{"formula": "clinosafflorite (As₂Co)", "xc": "PET-OMat-S (machine-learned potential)", "mean lattice thermal conductivity at 300 K [W/(m K)]": 19.22, "mean lattice thermal conductivity at 300 K with a single isotope of each element [W/(m K)]": 19.22, "experiment": "thermal conductivity = 11.7 W/(m K) (polycrystal, 300 K, total thermal conductivity)"}
{"formula": "Al₂InN₃", "sg": "P3m1", "xc": "PET-OMAD-S (machine-learned potential)", "mean lattice thermal conductivity at 300 K [W/(m K)]": 74.60, "lattice thermal conductivity across the c axis at 300 K [W/(m K)]": 93.01, "lattice thermal conductivity along the c axis at 300 K [W/(m K)]": 37.76, "mean lattice thermal conductivity at 300 K with a single isotope of each element [W/(m K)]": 75.02}
{"formula": "ordered Ga₀.₅Al₀.₅N", "sg": "P-4m2", "case": "at p = 5 GPa", "xc": "PET-MAD-S 1.6+D3(BJ) (machine-learned potential)", "mean lattice thermal conductivity at 300 K [W/(m K)]": 130.5, "lattice thermal conductivity across the c axis at 300 K [W/(m K)]": 148.5, "lattice thermal conductivity along the c axis at 300 K [W/(m K)]": 94.43, "mean lattice thermal conductivity at 300 K with a single isotope of each element [W/(m K)]": 142.4}
{"formula": "AlLi₅O₄", "sg": "P2/m", "xc": "r2SCAN", "mean lattice thermal conductivity at 300 K [W/(m K)]": 5.442, "mean lattice thermal conductivity at 300 K with a single isotope of each element [W/(m K)]": 5.484}
{"formula": "ordered AgIn₀.₅Ga₀.₅O₂", "sg": "Pmma", "xc": "r2SCAN", "remark": "doubtful", "mean lattice thermal conductivity at 300 K [W/(m K)]": 11.27, "mean lattice thermal conductivity at 300 K with a single isotope of each element [W/(m K)]": 11.34}